Calculated properties

Measurements on BaZr0.5Sn0.5O3 (alloy, Pm-3m) find a band gap of 4.2 eV (UV-vis diffuse reflectance at room temperature). At the PBE0@PBE level, Ba2ZrSnO6 (P4/mmm) shows a theoretical minimum vertical band gap of 5.075 eV.
According to GW (G0W0 from PBEsol), AgSeO3 (#11) (on the lattice of AgTeO3) has a theoretical minimum vertical band gap of 1.373 eV.
At the rev-vdW-DF2 level, In2Se5 (Cc) (-1% uniaxial strain along [100]) shows a theoretical minimum vertical band gap of 1.005 eV.
At the GGA-PBEsol level, orthorhombic dicadmium stannate (+2.25% uniaxial strain along [001]) shows a theoretical minimum vertical band gap of 0.509 eV.
According to PBEsol+D3(BJ), ZnLiRbSe2 (#119) has a theoretical minimum vertical band gap of 1.742 eV.
According to HSE06 hybrid DFT, Ga2Se2Te (#109) (+1.5% biaxial strain in the (001) plane, other dimensions held) has a theoretical minimum vertical band gap of 2.610 eV, an energy relative to the unstrained structure of 2.285 meV atom⁻¹ and a direction-averaged in-plane stress σip (positive for tension) of 0.967 GPa.
At the GGA-PBEsol level, HfCs2Cl4Br2 (#12) (+2% biaxial strain in the (100) plane) shows a theoretical minimum vertical band gap of 3.714 eV.
At the evGW@r2SCAN level, Ge2BiSbSe5 (#8) (+1% uniaxial strain along [100], other dimensions held) shows a theoretical minimum vertical band gap of 0.517 eV.
According to r2SCAN+D3(BJ), AgH4C2N3S2 (#14) has a theoretical minimum vertical band gap of 3.114 eV.
At the GW (G0W0 from r2SCAN) level, the Ba2GeNAs(010) surface (#11) (6.3 Å film) shows a theoretical minimum vertical band gap of 1.538 eV.
At the r2SCAN meta-GGA level, ordered FrCs0.5K1.5Cl3 (#12) shows a theoretical minimum vertical band gap of 5.242 eV.
At the revPBE0 level, Al4In2AsP3Sb2 (#5) shows a theoretical minimum vertical band gap of 1.863 eV.
According to HSE06+D3, AsSeCl (P3m1) (at 4 GPa) has a theoretical minimum vertical band gap of 1.521 eV.
According to HISS+SOC, the Cs2GeBr6(111) surface (#225) (12.3 Å film) has a theoretical minimum vertical band gap of 2.661 eV.
According to HSE06 hybrid DFT, a two-dimensional (2D) nanosheet of zirconium(IV) oxide (ZrO2) has a theoretical minimum vertical band gap of 6.437 eV.
At the r2SCAN+rVV10 level, MgCdSi2P4 (I-4) shows a theoretical minimum vertical band gap of 1.659 eV.
At the evGW@r2SCAN level, BaAg2SnS4 (I222) (-3.6% uniaxial strain along [010]) shows a theoretical minimum vertical band gap of 2.587 eV.
According to HSE06 hybrid DFT, Al7PAs2Sb4 (#160) (on the lattice of Ga7PAs2Sb4) has a theoretical minimum vertical band gap of 1.057 eV.
According to HSE06+D3, ordered AuAlSe1.5S0.5 (#6) has a theoretical minimum vertical band gap of 2.804 eV.
According to HSE06 hybrid DFT, Sn4S3Te (C2/m) (on the lattice of Pb4S3Te) has a theoretical minimum vertical band gap of 0.307 eV.
At the PBE0 level, carbon dioxide (CO2) (#136) shows a theoretical minimum vertical band gap of 3.236 eV.
At the HISS level, ScKSe2 (#166) shows a theoretical minimum vertical band gap of 3.638 eV.
According to rSCAN, ordered Ba0.25Ca0.75O (#221) (on the lattice of SrCa3O4) has a theoretical minimum vertical band gap of 2.308 eV.
According to HSE06 hybrid DFT, Ca3PBr3 (#221) (-1.5% uniaxial strain along [001]) has a theoretical minimum vertical band gap of 2.462 eV.
At the r2SCAN meta-GGA level, Ca2TeF2 (#164) (-0.5% biaxial strain in the (11-20) plane) shows a theoretical minimum vertical band gap of 1.914 eV.
At the HSE06 hybrid DFT level, PbBaSr2S4 (#10) shows a theoretical minimum vertical band gap of 3.242 eV.
According to GGA-PBEsol, SrTiV2O8 (P-3m1) (+1.2% biaxial strain in the (11-20) plane) has a theoretical minimum vertical band gap of 2.239 eV.
According to SCAN0, ordered Cs0.25Rb0.25K0.5CaBi (#107) (on the lattice of CsRbK2Ca4Sb4) has a theoretical minimum vertical band gap of 2.474 eV.
According to GLLB-SC, Ag3As11 (#8) (+2% biaxial strain in the (001) plane) has a theoretical minimum vertical band gap of 1.268 eV.
At the TM level, the WYN3(001) surface (#15) (5.8 Å film) shows a theoretical minimum vertical band gap of 1.826 eV.
According to DD-r2SCANH, YAl2GaN4 (Cmmm) (on the lattice of ScAl2GaN4) has a theoretical minimum vertical band gap of 3.858 eV.
According to HSE06 hybrid DFT, the Cs3ClBr2(10-10) surface (#164) (13.0 Å film) has a theoretical minimum vertical band gap of 4.065 eV.